monoclinic RuIrTeO6 [P21]
functional: r2SCAN+rVV10
largest atomic moment: 0.64 μB
magnetisation: 0.00 T
size of the spin polarisation at Fermi level: 0.00 %

Ba2LaNbO6 [C2/m], +2% uniaxial strain along [100], other dimensions held
functional: hybrid DFT (HSE06)
lowest optical phonon at the zone centre (negative if imaginary): 12.52 cm⁻¹

monoclinic La2AsN [P2/c]
functional: r2SCAN + SOC
valence spin splitting: 0.00 meV
valence spin splitting coefficient α: 0.00 eV Å
conduction spin splitting: 0.00 meV
conduction spin splitting coefficient α: 0.00 eV Å

Ba2Nb5O9 [P4/mmm]
functional: SevenNet-l3i5 (machine-learned potential)
volume: 13.9 Å³/atom
experiment: volume 13.29 Å³/atom (diffraction)